Simulation summary

Formula; Symmetry; System; Theory; Result; lab value
rubidium mercury sulfide (Rb6HgS4); #186; -; r²SCAN+rVV10; "isochoric heat capacity (50 K) 144 J/(mol K); isochoric heat capacity (100 K) 219 J/(mol K); isochoric heat capacity (200 K) 257 J/(mol K); isochoric heat capacity (298 K) 266 J/(mol K); isochoric heat capacity (600 K) 273 J/(mol K); isochoric heat capacity (1000 K) 274 J/(mol K)"; -
Ni3S2; R32; -; r²SCAN; "electron phonon coupling lambda 0.17; three lowest branches share of lambda 23 %; superconducting temperature 0.00 K; superconducting temperature anisotropic 0.00 K; Sommerfeld coefficient with phonon enhancement 5.6 mJ/(K² mol of formula units); states of both spins at Fermi level 0.41 per eV per atom"; Sommerfeld coefficient = 8.1 mJ/(mol K²) (at low temperatures, by heat-pulse calorimetry)
TiH2 (titanium(II) hydride); #166; spin-orbit: if heavy; r²SCAN with the coupling to phonons; Sommerfeld coefficient γ in r2SCAN, with any correction for spin-orbit coupling 3.97 mJ/(mol K²); TiH2 (phase not stated): Sommerfeld coefficient = 4.5 mJ/(mol K²)
Rh-Au-Zn compound RhAu5Zn8; #82; -; r²SCAN; "energy above hull 104 meV/atom; cohesive energy 2.62 eV/atom; states at Fermi level 0.31 per eV per atom; unenhanced Sommerfeld coefficient 10.2 mJ/(mol K²); density 11.89 g/cm³; formation energy with spin-orbit coupling -0.175 eV/atom"; -
Mg3Rh2Cu; P4/mmm; (101) surface, 11.9 Å film; PBEsol+DMFT; electronic heat capacity coefficient γ 6.180 mJ/(mol K²); -
Zr-Ir-Zn compound Zr6IrZn5; #65; -; r²SCAN; "energy above hull 38 meV/atom; cohesive energy 4.46 eV/atom; states at Fermi level 0.46 per eV per atom; unenhanced Sommerfeld coefficient 13.0 mJ/(mol K²); density 8.10 g/cm³; formation energy with spin-orbit coupling -0.409 eV/atom"; -
La-Fe-Al compound LaFe4Al8; #139; -; r²SCAN; "isochoric heat capacity (50 K) 38 J/(mol K); isochoric heat capacity (100 K) 143 J/(mol K); isochoric heat capacity (200 K) 254 J/(mol K); isochoric heat capacity (298 K) 289 J/(mol K); isochoric heat capacity (600 K) 315 J/(mol K); isochoric heat capacity (1000 K) 321 J/(mol K)"; -
La-Ag-Au compound LaAgAu4; #216; -; r²SCAN; "energy above hull 66 meV/atom; cohesive energy 3.91 eV/atom; states at Fermi level 0.51 per eV per atom; unenhanced Sommerfeld coefficient 7.26 mJ/(mol K²); density 13.98 g/cm³; formation energy with spin-orbit coupling -0.520 eV/atom"; -